r2SCAN+rVV10 run on BaK2NpTe4 (P2/m) finished: average volume per atom = 39.3 Å³ per atom
HSE12 run on BaCrO6SrTa (F-43m) (remark: not the ground state) finished: average volume per atom = 12.6 Å³ per atom
r2SCAN+U run on RbNa2Fe3(P2O7)2Cl (C2/c) finished: average volume per atom = 13.0 Å³ per atom; vs experimental value: volume 12.99 Å³/atom (293 K, diffraction)
DFT-HSE06 run on CsRb2BiF6 (R3) finished: average volume per atom = 24.2 Å³ per atom
DFT-r2SCAN run on C4CrTa2Y (Cmcm) finished: average volume per atom = 12.1 Å³ per atom
PET-OMat-S (machine-learned potential) run on Ti2AlN (P63/mmc) finished: average volume per atom = 13.3 Å³ per atom
DFT-HSE06 run on InN6Sc2Y3 (C2/m) finished: average volume per atom = 13.2 Å³ per atom
r2SCAN+rVV10 run on As2TeY3 (Immm) finished: average volume per atom = 25.9 Å³ per atom
HSE06+D3 run on BePo (F-43m) finished: average volume per atom = 23.6 Å³ per atom
r2SCAN+D3(BJ) run on I6SnSr2 (R-3m), under an applied pressure of 1 GPa finished: average volume per atom = 41.5 Å³ per atom
DFT-r2SCAN run on InLaO (P4/nmm) finished: average volume per atom = 23.9 Å³ per atom
DFT-r2SCAN run on CdMgY2Zn3 (Cm) finished: average volume per atom = 21.0 Å³ per atom
DFT-r2SCAN run on IrNiSi (Pnma) finished: average volume per atom = 12.1 Å³ per atom
MS-B86bl run on ordered Rb0.5Na0.5BaP (P-4m2) finished: average volume per atom = 36.7 Å³ per atom
DFT-PBEsol run on GaInO4Zn (R3m), uniaxially strained by -1.5% along [11-20] finished: average volume per atom = 11.6 Å³ per atom
DFT-r2SCAN run on Ge3La3Sr2 (P6_3/mcm) finished: average volume per atom = 31.5 Å³ per atom
r2SCAN+rVV10 run on GeSbTe3 (R3m) finished: average volume per atom = 30.1 Å³ per atom
vdW-DF2 run on L21 Au2InY finished: average volume per atom = 23.9 Å³ per atom; vs experimental value: volume 20.58 Å³/atom (diffraction)
DFT-r2SCAN run on La3Se4 (I-43d) finished: average volume per atom = 26.9 Å³ per atom; vs experimental value: volume 26.45 Å³/atom (diffraction)
HISS run on NbTe (P6_3/mmc) finished: average volume per atom = 20.9 Å³ per atom
DFT-r2SCAN run on ordered Mg0.5Zn0.5Te0.5Se0.5 (R3m) finished: average volume per atom = 27.6 Å³ per atom
r2SCAN+D3(BJ) run on TiMo2S2Se4 (P3m1) finished: average volume per atom = 20.5 Å³ per atom
DFT-r2SCAN run on O6Pb2ReTc (Imma) finished: average volume per atom = 14.1 Å³ per atom
DFT-r2SCAN run on Ge2Rh (I4/mcm) finished: average volume per atom = 15.7 Å³ per atom
DFT-r2SCAN run on CrNa3S6Ti2 (C2/m) finished: average volume per atom = 18.1 Å³ per atom
DFT-r2SCAN run on ordered Hf0.5Zr0.5TiP (Pmc2_1) finished: average volume per atom = 16.3 Å³ per atom
r2SCAN+rVV10 run on AgBiMg (Pnma) finished: average volume per atom = 23.6 Å³ per atom
r2SCAN+rVV10 run on O9Si4Tl2 (P6_3/m) finished: average volume per atom = 12.3 Å³ per atom
r2SCAN+rVV10 run on BaSe3Si (P2_1/c) finished: average volume per atom = 33.4 Å³ per atom
DFT-HSE06 run on B3P2Sb (P-4m2) finished: average volume per atom = 13.5 Å³ per atom
DFT-r2SCAN run on GeHf6V2 (P6_3/mmc) finished: average volume per atom = 19.8 Å³ per atom
r2SCAN+rVV10 run on F6OSiTi (P2_1/c) finished: average volume per atom = 12.7 Å³ per atom